When Hf4AuSiC2 (space group #187) is calculated with DFT-PBEsol, the volume is 15.6 Å³/atom.

When SrMn2As2 (space group #139) is calculated with r2SCANh, the computed least direct gap is 1.53 eV, the density is 5.15 g/cm³ and the energy above competing phases is 36 meV/atom.

When La3Fe2Al3 (space group C2/m) is calculated with r2SCAN with spin–orbit coupling, the magnetic anisotropy constant is 0.57 MJ/m³, the magnetic anisotropy energy is 0.33 meV per magnetic atom, the magnetic anisotropy field is 6.3 T, the magnetic hardness parameter is 3.76, the bound on the energy product is 10 kJ/m³ and the spin magnetisation is 0.22 T.

When ZnCoTi(PO4)3 (space group #161) is calculated with r2SCAN+U, the mean Bader basin volume (Zn) is 10.0 Å³, the mean Bader basin volume (Co) is 7.5 Å³, the mean Bader basin volume (Ti) is 6.8 Å³, the mean Bader basin volume (P) is 2.8 Å³ and the mean Bader basin volume (O) is 15.0 Å³.

We ran r2SCAN+U+rVV10 on BiNi2AlO6 (space group #165) and found that its volume is 10.7 Å³/atom.

When LiUBr6 (space group #5) is calculated with r2SCAN+rVV10, the energy above hull is 16 meV/atom, the cohesive energy is 3.57 eV/atom, the density is 4.85 g/cm³ and the formation energy with spin-orbit coupling is -1.519 eV/atom.

When trigonal PdTe2(0001) grown on cubic MgO(100) is calculated with r2SCAN+rVV10 (remark: this method failed a lab check: work of separation), the work of separation is 0.373 J/m².

When As_Sb in Al2SbAs (space group #115) (optimal growth conditions for forming the defect) is calculated with r2SCAN+rVV10 with HSE06 band edges (remark: Its formation energy is below zero at every Fermi level, so either the crystal takes up this defect in bulk, or a competing phase that would limit it isn't listed), the formation energy with Fermi level at valence band top (charge 0) is -0.12 eV.

We ran r2SCAN+D4 on Bi3O2S2I (space group #104) and found that its density is 7.71 g/cm³ and its energy above competing phases is 9 meV/atom.

When B_Al in RuAl2 (space group #70) (optimal growth conditions for forming the defect) is calculated with r2SCAN with HSE06 band edges, the formation energy with Fermi level in mid gap is 1.43 eV.

We ran DFT (r2SCAN) on VO2F (space group #9) and found that its volume is 12.2 Å³/atom.

When sigma-phase Ta2Al ((001) plane strained biaxially by -2.4%) is calculated with DFT (r2SCAN), the lattice constant a is 9.667 Å, the lattice constant c is 5.281 Å, the density is 13.08 g/cm³, the mean distance to the nearest neighbour is 2.627 Å, the shortest distance from Ta to its first shell of neighbours is 2.622 Å and the longest distance from Ta to its first shell of neighbours is 3.244 Å. As measured, unstrained Ta2Al (Nb2Al type, P42/mnm) has a = 9.828, c = 5.232 Å. As measured, unstrained Ta2Al (P42/mnm) has a density of 12.774 g/cm³ (X-ray).

When Ti3ICl7 (space group #8) is calculated with r2SCAN+U+rVV10 shifted to the HSE06 gap, the refractive index at 589 nm (along b) is 1.45, the refractive index at 589 nm (at 4° from c) is 2.03 and the refractive index at 589 nm (nearly perpendicular to the bc plane) is 2.19.

When alpha-PtO2 (space group P-3m1) is calculated with r2SCAN+rVV10, the gap slope with pressure is -5.3 meV/GPa, the computed gap slope with log volume is 0.30 eV, the computed least direct gap slope with log volume is -0.53 eV and the hydrostatic bulk modulus is 56.3 GPa. As measured, PtO2 (Pa-3) has a bulk modulus of 314 GPa.

When monoclinic Ni3Sn4(100) grown on orthorhombic GeF2(100) is calculated with r2SCAN+rVV10, the shortest distance across is 2.00 Å.

We ran PET-MAD-S 1.6 (machine-learned potential) on Fr2NaAlF6 (space group #225) and found that its lowest optical phonon at the zone centre (negative if imaginary) is 47.78 cm⁻¹.

When Mg2Pt3O8 (space group #186) is calculated with hybrid DFT (HSE06), the computed least direct gap is 2.93 eV.

We ran hybrid DFT (HSE06) on SrCuO2 (space group Cmcm) (+2% uniaxial strain along [010]) and found that its volume is 14.1 Å³/atom.

We ran DFT (r2SCAN) on Ni2ZnGa (space group Fm-3m) and found that its shear modulus is 41.8 GPa, its Young's modulus is 116 GPa, its Poisson ratio is 0.39, its density is 8.94 g/cm³, its hydrostatic bulk modulus is 175 GPa and its universal anisotropy index is 22.

When CuHgPu2O8 (space group P2/m) is calculated with r2SCAN+U, the sizes of spin moments (with spin-orbit coupling, Cu) is 0.60 μB and the sizes of spin moments (with spin-orbit coupling, Pu) is 1.71 μB.

We ran DFT (r2SCAN) on K3Cm(PO4)2 (space group P21/m) and found that its electron density of states mass is 23 m_e, its effective density of conduction states at 300 K is 2.7e+21 per cm³, its distance to the next conduction band of its spin is 0.02 eV, its hole mass is 13 m_e, its hole density of states mass is 14 m_e and its effective density of valence states at 300 K is 1.3e+21 per cm³.

When YFeAl5 (space group #123) is calculated with DFT (r2SCAN), the states at the Fermi level per eV per atom of its element (Y 4d) is 0.33, the states at the Fermi level per eV per atom of its element (Fe 3d) is 0.63 and the states at the Fermi level per eV per atom of its element (Al 3p) is 0.16.

When interstitial Ca in CaGeO3 perovskite (space group Pnma) (in the growth that favours it most) is calculated with r2SCAN with HSE06 band edges (remark: further charges may be stable), the formation energy with Fermi level in mid gap is 5.22 eV.

When Cu2Ti3O8 (space group #12) is calculated with r2SCAN and HSE06, the strongest infrared line is 254 cm-1, the strongest infrared line's intensity is 3771 km/mol, the total infrared intensity is 17378 km/mol and the highest polar longitudinal frequency is 766 cm-1.

We ran hybrid DFT (HSE06) on the Cu_i–B_Si center in alpha-quartz SiO2 (space group #154) and found that its net spin moment (charge +1) is 1 μB and its net spin moment (charge 0) is 0 μB.

When Ag2SnF7 (space group C2/c) is calculated with DFT (r2SCAN), the elastic constant (C11) is 146 GPa, the elastic constant (C12) is 63.9 GPa, the elastic constant (C13) is 18.0 GPa, the elastic constant (C22) is 110 GPa, the elastic constant (C23) is 18.5 GPa and the elastic constant (C33) is 52.0 GPa.

When Va_F^{0} in MnVP2O8F2 (space group #2) (supercell size: 28 atoms) is calculated with DFT-PBEsol, the computed widest gap near the Fermi level is 0.623 eV and the computed gap between filled and empty levels is 0.000 eV.

When the (20-1) face of FeHC5O4 (space group #12) (top layer O, then O and Fe2H2C10O4) is calculated with DFT (r2SCAN), the surface energy is 0.13 J/m2.

We ran DFT (r2SCAN) on VPd9Zn2 (space group #123) and found that its field gradient Vzz (V) is 1.48 ×10²¹ V/m², its field gradient's asymmetry (V) is 0.00, its quadrupole coupling size (V) is 1.86 MHz, its highest NQR line (V) is 0.399 MHz, its field gradient Vzz (Zn) is 0.35 ×10²¹ V/m² and its field gradient's asymmetry (Zn) is 0.00.

We ran hybrid DFT (HSE06) on the v_Ga–Si_Ga center in CuAu-I ordered InGaAs2 (space group #115) (compositionally ordered alloy) (remark: Si_Ga–v_Ga(-2) can rearrange into a lower defect; Si_Ga–v_Ga can rearrange into a lower defect; v_Ga can rearrange into a lower defect) and found that its binding energy (positive if they attract) (Si_Ga(+1) + v_Ga(-3) → Si_Ga–v_Ga(-2)) is 0.88 eV.

When NbPt6Cu (space group #123) is calculated with DFT (r2SCAN), the nearest neighbours (Pt–Cu) is 2.76 Å, the nearest neighbours (Pt–Pt) is 2.76 Å and the nearest neighbours (Nb–Pt) is 2.77 Å.

When α-Al4SiC4 is calculated with DFT (r2SCAN), the electrons per atom (filled shells, Al 3p) is 1.5, the electrons per atom (filled shells, Si 3p) is 2.0, the electrons per atom (filled shells, C 2p) is 3.9 and the band centre from the valence band top (filled shells, C 2p) is -3.21 eV.